{"formula": "Tl₂Hg₃S₄", "sg": "No. 15", "case": "structure from r2SCAN with the rVV10 vdW correction", "xc": "G0W0 and the Wannier-Mott model, for the lowest exciton, which may be dark or indirect", "remark": "estimated for the indirect exciton, with the direct one at 2.55 eV, and with the binding by the Wannier–Mott model", "calculated E_g (optical) [eV]": 2.41, "experiment": "optical gap 2.05 eV (at an unstated temperature)"}